DFT results

Compound; Symmetry; Case; Theory; Remark; Result; expt.
lithium niobate; C2/c, no. 15; -; r2SCAN shifted to the HSE06 gap; -; "refractive index in the long-wavelength limit 2.01; high-frequency relative permittivity 4.04; real refractive index (589 nm) 2.06; double refraction at long wavelengths 0.154; birefringence at 589 nm 0.169; Abbe number Vd 30"; LiNbO3 (R3c): refractive index 2.286 (single crystal, n0), electronic permittivity 4.5 (single crystal, at 1060 nm, square of refractive index at 1.06 um), size of the birefringence 0.0898 (single crystal, at 650 nm)
MoCu6O8; R-3, no. 148; -; harmonic phonons (r2SCAN+U, with PBEsol+U's Born charges); -; "lowest optical phonon frequency at Γ from r2SCAN+U (negative if imaginary) 155 cm^-1; max. phonon frequency at q = 0 (r2SCAN+U, without NAC) 626 cm^-1; wavenumber of the softest cell-doubling mode from r²SCAN+U (negative when imaginary) 31 cm^-1; r2SCAN+U most negative phonon frequency (0 if no imaginary modes) 0 cm^-1; maximum phonon frequency ω_max calculated with r²SCAN+U 646 cm^-1; average phonon frequency (r2SCAN+U) 356 cm^-1"; -
SnMg5La6; Cmmm, no. 65; -; DFT (r2SCAN); -; "PDOS(EF) of lanthanum 5d orbitals per eV per atom of La 1.47; PDOS(EF) of lanthanum 4f orbitals per eV per atom of La 0.12; PDOS(EF) of tin 5s orbitals per eV per atom of Sn 0.029; PDOS(EF) of tin 5p orbitals per eV per atom of Sn 0.50"; -
AlN(10-10) with a Ti2GaC(0001) overlayer, lattice match 4; -; -; r2SCAN+rVV10; -; "minimum atom–atom distance between film and substrate 2.09 angstrom; interface dipole (ID) 1.13 eV"; -
AuRh2Y; P4/mmm, no. 123; -; DFT (r2SCAN); -; "n(Y 4d) per atom summed over filled states 2.2; mean energy of the filled yttrium 4d states measured from the Fermi level -2.77 eV; n(Rh 4d) per atom summed over filled states 8.4; mean energy of the filled rhodium 4d states measured from the Fermi level -1.89 eV; n(Au 5d) per atom summed over filled states 9.5; mean energy of the filled gold 5d states measured from the Fermi level -4.83 eV"; -
EuCaSb; I4/mmm, no. 139; -; r2SCAN+rVV10; -; "Eu–Sb nearest-neighbor distance 3.28 angstrom; Ca–Sb nearest-neighbor distance 3.29 angstrom"; -
ZrCo2Al; Pm-3m; -; DFT (PBEsol); -; "highest Gamma-point phonon wavenumber of the calculated cell 327.7 cm^-1; νH 0.335; polycrystalline longitudinal elastic wave velocity vl 5.694 km s⁻¹; transverse elastic wave velocity in the polycrystal 2.834 km s⁻¹; Debye characteristic temperature from elastic data 397.0 K"; -
monoclinic dysprosium oxide; C2/m, no. 12; Zr-on-Dy substitution, 4i site at (0.47, 0, 0.19), under the growth conditions most favorable for the defect; r2SCAN with HSE06 band edges; further charges may be stable; defect formation enthalpy with the Fermi energy at midgap -1.34 eV; -
V2TiO6; Cm, no. 8; at 600 kelvin; r2SCAN+U; -; "lattice thermal conductivity along the a axis within a single 100 nm grain 2.5 W/(m K); intragrain lattice thermal conductivity along b for a grain size of 100 nm 4.1 W/(m K); grain-interior phonon thermal conductivity parallel to c at 100 nm grain size 3.7 W/(m K)"; -
WZ aluminum arsenide; -; -; G0W0@r2SCAN (with r2SCAN's spin-orbit coupling added); -; "computed spin-orbit-corrected G0W0 minimum direct gap 2.84 eV; computed ΔEg (direct minus fundamental, SOC-corrected G0W0) 0.17 eV"; -
amorphous SiO2 with a SbW overlayer; -; -; r2SCAN with HSE06 band edges; "a learned potential made the glass; doubtful"; hole barrier height 4.83 eV; -
ZnO(10-10) with a Cu2HgSiS4(110) overlayer; -; -; r2SCAN+rVV10; -; "ideal work of separation 0.561 J m⁻²; minimum atom–atom distance between film and substrate 2.08 angstrom; interface dipole (ID) 0.114 eV"; -
skutterudite iridium triarsenide; -; -; optB86b-vdW; -; "elastic constant C33 262 GPa; elastic constant C44 81.2 GPa; elastic constant C66 81.2 GPa"; -
NbBi2LiO6; R3, no. 146; R3 configuration, 67% heteroatomic pairs; PET-MAD-S 1.6 (machine-learned potential); doubtful: a label or description may not fit the structure that was computed; volume per atom 13.7 A^3/atom; -
PdNi2Te3; P21/m, no. 11; -; r2SCAN+rVV10; -; "ε2^inter(3 eV) 6.3; ε2^inter(5 eV) 6.3"; -
B2 ZnTi; Pm-3m, no. 221; -; DFT (r2SCAN); -; "shear elastic modulus 60 GPa; tensile modulus 155 GPa"; -
Cs2SeCl4; I4/mmm; -; r2SCAN+rVV10; -; "E_hull 58 meV/atom; cohesion energy 2.90 eV per atom; mass per unit volume 3.18 g/cm^3"; -
La4AsP2N; Cmcm, no. 63; -; r2SCAN+rVV10; -; K0 67 GPa; -
ordered Mg0.75Cd0.125Zn0.125O; Cmmm, no. 65; Ca-on-Mg substitution (site 2 of 2), 1 out of 12; hybrid DFT (HSE06); -; "computed width of the largest electronic gap close to EF 3.539 eV; computed E_LUMO − E_HOMO 3.539 eV"; -
Sc3Y5C2N2S4; Cm, no. 8; -; r2SCAN+D3(BJ); -; ΔEf -1.93 eV per atom; -
Ga3Fe5Ge2; Cmcm, no. 63; -; r2SCAN+DMFT at 600 K with a fixed double counting, paramagnetic, from the conductivity under 0.5 eV; -; DMFT plasma frequency from the optical conductivity below 0.5 eV 3.76 eV; -
BiFe2Y6; Immm, no. 71; -; DFT (r2SCAN); -; "shortest Fe–Fe bond length 2.21 angstrom; Y–Fe nearest-neighbor distance 2.86 angstrom; Y–Bi nearest-neighbor distance 3.17 angstrom"; -
Co2YGeSi; I4mm, no. 107; -; DFT (r2SCAN); -; "n(Ge 4p) per atom summed over filled states 3.1; mean energy of the filled germanium 4p states measured from the Fermi level -3.71 eV; n(Si 3p) per atom summed over filled states 3.0; mean energy of the filled silicon 3p states measured from the Fermi level -3.82 eV"; -
Ga2InSr8; Imm2, no. 44; -; DFT (r2SCAN); -; "PDOS(EF) of strontium 4d orbitals per eV per atom of Sr 0.33; PDOS(EF) of indium 5s orbitals per eV per atom of In 0.009; PDOS(EF) of indium 5p orbitals per eV per atom of In 0.17; PDOS(EF) of gallium 4s orbitals per eV per atom of Ga 0.010; PDOS(EF) of gallium 4p orbitals per eV per atom of Ga 0.26"; -
RaGe3; R-3m; -; r2SCAN+rVV10; -; "shear elastic modulus 35 GPa; tensile modulus 86 GPa"; -
EuLiPSe4; Ama2, no. 40; -; r2SCAN+rVV10; -; computed bandgap energy 0.12 eV; optical gap 2.0 eV (at an unstated temperature)
La2PSe; R-3m, no. 166; (10-14) face; RPBE; -; DFT-RPBE adsorption energy Ead of molecularly adsorbed N2 -0.13 eV; -
Ga4Mg4Sr5; I4/m, no. 87; -; DFT (r2SCAN); -; "relative change in magnetic moment per unit volumetric strain, (dM/M)/(dV/V) 1.45; incompressibility K 31.6 GPa"; -
SnPtS4; Imma; -; PET-OMAD-S (machine-learned potential); without LO-TO splitting; highest-frequency Γ mode without LO–TO splitting 329 cm^-1; -
PdBaSeS; P21/m, no. 11; -; ωB97X; doubtful: it includes the strain energy of another functional's geometry; ΔH_mix relative to BaPdS2 (Cmcm) and BaPdSe2 (Cmcm) 4.936 meV/atom; -
C18H12Cl2N2O; P-1, no. 2; -; r2SCAN+rVV10; -; "average atomic basin volume of carbon from Bader analysis 10.3 Å^3; average atomic basin volume of hydrogen from Bader analysis 6.2 Å^3; average atomic basin volume of oxygen from Bader analysis 19.9 Å^3; average atomic basin volume of nitrogen from Bader analysis 13.6 Å^3; average atomic basin volume of chlorine from Bader analysis 29.5 Å^3"; -
NiSb3(PO4)6; R3; -; hybrid DFT (HSE06); -; computed bandgap energy 2.48 eV; -